## hexagonal SrCuSn (P63/mmc, #194)
HISS+SOC results
volume per atom: 27.6 Å^3/atom

## hexagonal ThPtIn (P-62m, #189)
DFT-r2SCAN results
volume per atom: 23.3 Å^3/atom

## RbPaWO6 (Imma)
DFT-r2SCAN results
volume per atom: 17.6 Å^3/atom

## orthorhombic calcium zirconate (Pnma, #62), +1.6% uniaxial strain along [010]
PET-OMAD-S (machine-learned potential) results
volume per atom: 12.8 Å^3/atom
experiment: unstrained CaZrO3 (Pnma): volume 12.87 Å³/atom (diffraction)

## orthorhombic ordered Sr0.5Ba0.5Al (Amm2, #38)
DFT-HSE06 results
volume per atom: 36.6 Å^3/atom

## tetragonal B3As2Sb (I-4m2, #119), -2% biaxial strain in the (001) plane
DFT-r2SCAN results
volume per atom: 14.7 Å^3/atom

## Tl3Bi2SbTe6 (C2/m)
r²SCAN+rVV10 results
volume per atom: 34.2 Å^3/atom

## tetragonal SrZn2GaSi (I4mm, #107), +0.8% uniaxial strain along [100]
DFT-r2SCAN results
volume per atom: 19.5 Å^3/atom